Calculated properties

I-42d MgGeAs2(101) on I-42d AgGaSe2(101), fit 2 | r²SCAN+rVV10 (remark: this method missed its lab check) | valence band offset (MgGeAs2 relative to AgGaSe2): 0.23 eV | conduction band offset (MgGeAs2 relative to AgGaSe2): 0.63 eV
EuBr3·6H2O (P2/c) | r²SCAN+rVV10 | band gap pressure coefficient: 61.0 meV/GPa | theoretical band-gap deformation potential dE_g/d ln V: -1.28 eV | theoretical aV (lowest direct gap): -1.21 eV | d ln M/d ln V: 0.12 | bulk modulus: 21.0 GPa
cubic Mg3P2, carbon-for-phosphorus substitution (CP), crystallographic site 8a located at 0, 0, 0 | r²SCAN with HSE06 band edges (remark: further charges may be stable) | number of singly occupied orbitals in the 0 charge state: 1 | number of singly occupied orbitals in the -1 charge state: 0.00
MgCu4P2 (P42/mnm) | GGA-PBEsol | density of states within about 0.4 eV of the Fermi energy: 0.172 states/eV per atom
TiCoRhZn (F-43m) | r2SCAN meta-GGA | maximum sphere-projected spin moment: 0.89 Bohr magnetons
CaBe2As2 (P-3m1) | r2SCAN meta-GGA | crystallographic density Dx: 3.92 g/cm^3 | energy relative to the most stable decomposition products: -105 meV per atom | cohesive energy (E_coh): 3.84 eV atom⁻¹
Ca2MgAu4Al3 (P-4m2) | r2SCAN meta-GGA | shear modulus of elasticity: 17.6 GPa | Young's modulus: 49.3 GPa | ν: 0.40 | crystallographic density Dx: 7.80 g/cm^3 | bulk modulus: 79.1 GPa | Ranganathan–Ostoja-Starzewski anisotropy index: 0.98
AgGeSiP3 (Cm), arsenic-for-silicon substitution (AsSi), under the most favorable growth conditions for the defect | r²SCAN with HSE06 band edges | formation energy ΔEf with the Fermi level at the center of the bandgap: 1.39 eV
Sc2O3 (R-3c) | r2SCAN meta-GGA | bulk modulus B0: 189 GPa [experiment: Sc2O3 (Ia-3): bulk modulus 189 GPa (powder, equation of state)]
WSi (P213) | r2SCAN meta-GGA | bulk modulus B0: 249 GPa
NiPdCu4 (P4/mmm) | r2SCAN meta-GGA | plasma frequency ωp: 5.96 eV | root-mean-square Fermi velocity: 6.89 ×10⁵ m/s | ρλ: 9.80 ×10⁻¹⁶ Ω m² | minimum unscreened plasma frequency: 5.86 eV | ωp,max: 6.01 eV | best-axis ρλ: 9.39 ×10⁻¹⁶ Ω m²
La3Ni4 (Cmcm) | r²SCAN+DMFT at 600 K with a fixed double counting | share of the density of states projected onto magnetic ions at the poorer gap edge in dynamical mean-field theory (0 if there is no gap or a wide band sets it): 0.00 %
La4Sc3InO12 (P-1) | r2SCAN meta-GGA (remark: doubtful) | orientationally averaged effective hole mass (harmonic average): 1.341 mₑ
ZnGa4P4S (R3m) | Boltzmann equation in r²SCAN+rVV10 | max/min LTC anisotropy at 300 K (DFT-r2SCAN + BTE): 1.38 | minimum principal component of κph(300 K) from the BTE at the r²SCAN level: 26.12 W/m·K | r2SCAN Boltzmann-equation mean phonon linewidth relative to frequency at 300 K: 0.85 % | average lattice thermal conductivity at 300 K (r2SCAN+rVV10): 32.8 W/m·K
C8H24Cu5N34 (P-1) | r²SCAN+rVV10 | layer thickness between outermost atomic planes: 11.31 Å | interlayer spacing in the crystal: 10.22 Å | d_min (interlayer, atom to atom): 2.34 Å
TiV2Sb (P42/mmc), neutral vanadium vacancy defect (Va_V), 32 atoms per supercell | DFT-LDA | density of states within about 0.4 eV of the Fermi energy: 1.244 states/eV per atom